Computed values

Compound	Space group	System	Functional	Remark	Result	lab value
BaB2S4	Cc	(010) surface, ending in S over Ba	DFT-r2SCAN	-	half the trace of the surface stress tensor (tensile positive) 0.2 N/m	-
monoclinic Sr₄ON₂	P2₁/c, no. 14	-	DFT-r2SCAN	-	theoretical density 4.36 g cm⁻³; decomposition energy (negative if stable) 46 meV per atom; E_coh 4.09 eV per atom	-
triclinic AgVP₂Se₆	P1, no. 1	-	r²SCAN+rVV10	-	E_hull 0.0 meV per atom; E_coh 3.52 eV per atom; theoretical density 4.92 g cm⁻³	-
cubic Y-Rh-Bi compound YRh₄Bi	F-43m, no. 216	-	DFT-r2SCAN	-	computed energy gap including spin-orbit interaction 0.00 eV	-
monoclinic yttrium molybdenum oxide Y₂MoO₆	C2/c, no. 15	NSP calculation	DFT-r2SCAN	-	heat of formation -3.21 eV per atom	-
monoclinic mercuric molybdate	C2/c, no. 15	under uniaxial strain of +0.8% in the [100] direction	DFT-PBEsol	-	E_strained − E_unstrained 0.378 meV per atom; uniaxial stress σ (positive in tension) 1.125 GPa	-
stannite copper zinc silicon selenide	-	-	DFT-r2SCAN	-	Δa/a_0 in percent at a ΔV/V_0 of 1% 0.33; percentage lattice strain Δc/c at 1% volume dilatation 0.33	-
D022-scandium trialuminide	-	-	DFT-r2SCAN	-	CIELAB lightness 77; CIE 1976 a* coordinate -4; colour coordinate b* -7; chroma C* 8	-
Cu2GaAlTe4	I-4	-	DFT-HSE06	-	computed band gap 1.57 eV	Cu2GaAlTe4 (alloy, I-42d): band gap 1.65 eV (film, optical absorption)
non-crystalline Ta₀.₅₄Al₀.₂₉Bi₀.₀₉Ti₀.₀₈O₂.₀₈	-	-	r²SCAN with HSE06's shift	a learned potential made the glass	computed Tauc gap 4.539 eV; RI at 633 nm 2.011	-
monoclinic La₂MoSiO₈	P2₁/c, no. 14	calculated at 300 K	DFT-r2SCAN	-	a-axis phonon thermal conductivity κ_ph 1.6 W/m·K; b-axis lattice thermal conductivity 1.5 W/m·K; κ_L along c 1.8 W/m·K	-
wurtzite BeO	P63mc	-	PBE+D3	-	incompressibility 218 GPa	bulk modulus 249 GPa (wurtzite (B4), 300 K, ultrasonic)